Calculated properties

KIn2WF8 (C2/m); HSE06; size of the largest magnetic moment inside any tungsten atomic sphere 0.91 Bohr magnetons
F-43m ZnTe(111)B on R-3m GeSb2Te4(0001); r2SCAN+rVV10 with HSE06 band edges; CBO (ZnTe − GeSb2Te4) 2.07 eV
monoclinic Sr2Ge3O8 (C2/m, no. 12); r2SCAN; mean onsite force constant of the strontium atoms 149 N/m; mean onsite force constant of the germanium atoms 419 N/m; mean onsite force constant of the oxygen atoms 235 N/m
AuGaBrCl3 (P1); r2SCAN+rVV10; shortest Ga–Cl bond length 2.15 Å; shortest Au–Cl bond length 2.32 Å; shortest Ga–Br bond length 2.41 Å
monoclinic Zr3CaSr2O9 (Pm, no. 6); MACE-MPA-0 (machine-learned potential); ΔH_f -3.40 eV atom⁻¹
cubic Ga16AuOs6Sc6 (Fm-3m, no. 225); r2SCAN; rigidity modulus 68 GPa; elastic modulus (E) 174 GPa
TaNb3Co2Ni2 (Cm), 2 + 2 superlattice; r2SCAN+rVV10; electronic DOS in a window of about ±0.4 eV centered on the Fermi energy 0.827 states/eV per atom
orthorhombic GaCa4Si3 (Pmm2, no. 25); r2SCAN; ΔH_f -0.61 eV atom⁻¹
hexagonal Ru2ZnBa3O9 (P6_3/mmc, no. 194), at 600 kelvin; r2SCAN; median phonon mean free path for heat conduction 7.9 nm; median speed of heat-carrying phonons 2.6 km/s; median relaxation time of heat-carrying phonons 3.0 ps
orthorhombic Sn2SrS4 (Pnma, no. 62); r2SCAN+rVV10; electron effective mass along [001] 0.49 m_e; conduction-band effective mass along b 0.79 m_e; m_e* along a 2.3 m_e
monoclinic TiIn2Cl5 (Cm, no. 8); r2SCAN+U+rVV10; occupied Cl 3p band center relative to the valence band maximum -3.40 eV
tetragonal HfBa2Se4 (I4/mmm, no. 139); MACE-MPA-0 (machine-learned potential); lowest zone-centre optic mode frequency (negative when imaginary) 30.10 cm-1
tetragonal SnBaCs2O4 (I-4, no. 82); r2SCAN+rVV10; m_e* 0.43 m_e
γ-BiBO, Be on the B site (Be_B), Wyckoff position 4e at (0.32, 0.66, 0.79); r2SCAN with HSE06 band edges (remark: further charges may be stable); transition level ε(0/-1) measured from the VBM 1.09 eV; transition level ε(0/-1) measured down from the CBM 3.84 eV
orthorhombic PZO (PbZrO3) (Pba2, no. 32), free holes; HSE06 with spin–orbit coupling; 600 K Seebeck coefficient when doped to 1e+18 carriers per cubic centimeter 656 μV K⁻¹; 600 K Seebeck coefficient when doped to 1e+19 carriers per cubic centimeter 458 μV K⁻¹; 600 K Seebeck coefficient when doped to 1e+20 carriers per cubic centimeter 265 μV K⁻¹; 600 K Seebeck coefficient when doped to 1e+21 carriers per cubic centimeter 96 μV K⁻¹
tetragonal PtFeHfSi2 (I-4m2, no. 119); PET-OMat-S (machine-learned potential); V/N 14.7 Å3/atom
monoclinic AgPt3O (P2/m, no. 10); r2SCAN; ΔH_f -0.18 eV atom⁻¹
orthorhombic AgZn3 (Cmmm, no. 65), using the Cd3Ag cell parameters; PET-OMat-S (machine-learned potential); lowest zone-centre optic mode frequency (negative when imaginary) -25.69 cm-1
Fe8B3C (P422); PBEsol; electronic DOS in a window of about ±0.4 eV centered on the Fermi energy 0.875 states/eV per atom; degree of spin polarisation around E_F -9.15 %; largest local magnetic moment (spin contribution) 1.723 Bohr magnetons
monoclinic Y4Al2O9 (P2_1/c, no. 14), vacant Y site (Va_Y), at (0.34, 0.13, 0.94), Wyckoff 4e, for the growth condition that minimizes the defect's E_f; r2SCAN with HSE06 band edges (remark: further charges may be stable); formation energy E_f of the defect with charge +2 for a Fermi level at the top of the valence band 3.31 eV; formation energy E_f of the defect with charge +1 for a Fermi level at the top of the valence band 4.41 eV; formation energy E_f of the defect with charge 0 for a Fermi level at the top of the valence band 5.95 eV; formation energy E_f of the defect with charge -1 for a Fermi level at the top of the valence band 7.91 eV; formation energy E_f of the defect with charge -2 for a Fermi level at the top of the valence band 9.00 eV; formation energy E_f of the defect with charge -3 for a Fermi level at the top of the valence band 11.16 eV
TbSb (Fm-3m), (100) surface, ending in TbSb over TbSb; r2SCAN+rVV10; mean of the two principal surface stresses (tension positive) 1.1 N/m
orthorhombic Ga2InSc8 (Immm, no. 71); r2SCAN; calculated band gap E_g 0.00 eV
Sr3MoO6 (R-3), (01-12) surface, ending in Sr over 2 O and Sr, from the bulk band edges; HSE06; surface EA 1.18 eV
(10-10)-oriented hexagonal PbCuHo surface (P6_3mc, no. 186), top layer CuPb, then 2 Ho; r2SCAN; mean of the two principal surface stresses (tension positive) 1.0 N/m
monoclinic TiGe2O6 (C2/c, no. 15), vacant O site (Va_O), 8f lattice site located at 0.13, 0.52, 0.44; HSE06 (remark: further charges may be stable); transition level ε(+2/0) measured from the VBM 2.94 eV; transition level ε(+2/0) measured down from the CBM 2.19 eV; transition level ε(0/-2) measured from the VBM 4.74 eV; transition level ε(0/-2) measured down from the CBM 0.38 eV
orthorhombic Zn8NiCo2 (Immm, no. 71); r2SCAN; resistivity–mean free path product along the worst axis 38.5 ×10⁻¹⁶ Ω m²
monoclinic TlRbGeSe2S (C2/m, no. 12); r2SCAN+rVV10; occupied Ge 4s band center relative to the valence band maximum -9.62 eV; number of electrons in occupied 4p states per Ge atom 2.2; number of electrons in occupied 4p states per Se atom 4.6; occupied Se 4p band center relative to the valence band maximum -1.62 eV; number of electrons in occupied 3p states per S atom 4.6; occupied S 3p band center relative to the valence band maximum -2.76 eV
Ca3Zn2Cd2 (Immm); PET-MAD-S 1.6 (machine-learned potential); V/N 25.9 Å3/atom
tetragonal BiAg3O3 (I4_1, no. 80), Sr on the Ag site (Sr_Ag), 8b lattice site, (x, y, z) = (0.03, 0.59, 0.12), host decomposition phases as chemical reservoirs; r2SCAN with HSE06 band edges (remark: further charges may be stable); formation energy ΔE_f with the Fermi level at the center of the bandgap 1.68 eV
monoclinic Au6ZrHf (C2/m, no. 12); r2SCAN; electric field gradient (EFG) V_zz at hafnium nuclei 8.14 ×10²¹ V/m²; Hf quadrupolar coupling constant C_Q (absolute value) 663 MHz; highest NQR transition frequency for Hf 142 MHz; electric field gradient (EFG) V_zz at zirconium nuclei 4.04 ×10²¹ V/m²; η of the EFG at Zr 0.18
tetragonal Zn2GeS4 (I-42m, no. 121); r2SCAN; ordinary refractive index 2.319; n (E ∥ c) 2.364
beta-beryllium nitride, under biaxial strain of +1.2% in the (0001) plane; TM; calculated band gap E_g 3.40 eV; vs measured: Be3N2 (Ia-3): band gap = 3.8 eV (film, ellipsometry)